DyPd2Sn in Fm-3m by r²SCAN -> resistivity at 300 K 87.0 μΩ cm
ordered CdTe0.75S0.25 in P3m1 by r²SCAN -> electronic permittivity by r2SCAN 7.03
Mg4O in R-3m by r²SCAN -> magnetic moment 0.00 μB/atom
HoVO4 in I4_1/amd by AM05 -> elastic constant C33 319 GPa, elastic constant C44 46.8 GPa, elastic constant C66 20.0 GPa [measured: C33 310.5 GPa, C44 48.5 GPa, C66 16.07 GPa]